Computed values

At the MS1 level, BePb2SSe2 (P-3m1) shows a cell volume per atom of 23 Å³ per atom.
According to DFT (PBEsol), B2 VRu (Pm-3m) (+3% biaxial strain in the (110) plane) has a cell volume per atom of 13 Å³ per atom. In experiments on unstrained VRu (Pm-3m), the volume is 13.37 Å³/atom (diffraction).
At the r2SCAN meta-GGA level, Ga31O48Zr (Cm) shows a cell volume per atom of 11 Å³ per atom.
According to r²SCAN+U, a randomly substituted solid solution of CaV0.625Ti0.375O3 (Pnma) has a cell volume per atom of 11 Å³ per atom.
At the r2SCAN meta-GGA level, GeNi9 (P4/mmm) shows a cell volume per atom of 11 Å³ per atom.
According to r²SCAN+rVV10, S4TaW (Pm) has a cell volume per atom of 19 Å³ per atom.
According to r2SCAN meta-GGA, Co2IrB (Cmcm) has a cell volume per atom of 10 Å³ per atom.
At the r2SCAN meta-GGA level, Mg3IrIn (P21/m) shows a cell volume per atom of 18 Å³ per atom.
According to HSE06 hybrid DFT, ordered Si0.5Ge0.5O2 (P222_1) (superlattice with 4/4 periodicity) has a cell volume per atom of 16 Å³ per atom.
At the DFT-LDA level, RbGaGeBr6 (P312) shows a cell volume per atom of 33 Å³ per atom.
At the PET-OMat-S (machine-learned potential) level, NbAs2 (P6422) shows a cell volume per atom of 17 Å³ per atom. Measurements on NbAs2 (C2/m) find a volume of 18.01 Å³/atom (295 K, diffraction).
At the PET-MAD-S 1.6 (machine-learned potential) level, A15 V3Sn (Pm-3n) (-0.5% uniaxial strain along [110]) shows a cell volume per atom of 15 Å³ per atom. Experimentally, unstrained V3Sn (Pm-3n) has a volume of 15.23 Å³/atom (diffraction).
According to r2SCAN meta-GGA, 3R-lithium titanium disulfide (R-3m) has a cell volume per atom of 16 Å³ per atom. As measured, LiTiS2 (P-3m1) has a volume of 16.03 Å³/atom (diffraction).
According to optB88-vdW, Ir3Ta (P6_3/mmc) has a cell volume per atom of 15 Å³ per atom. Experimentally, Ir3Ta (Pm-3m) has a volume of 14.70 Å³/atom (diffraction).
According to r2SCAN meta-GGA, Ru3Si (P4/mmm) has a cell volume per atom of 13 Å³ per atom.
At the HSE06 hybrid DFT level, Au4CoRu4 (I4/mmm) (biaxially strained by -2.4% in the (100) plane) (remark: doubtful) shows a cell volume per atom of 15 Å³ per atom.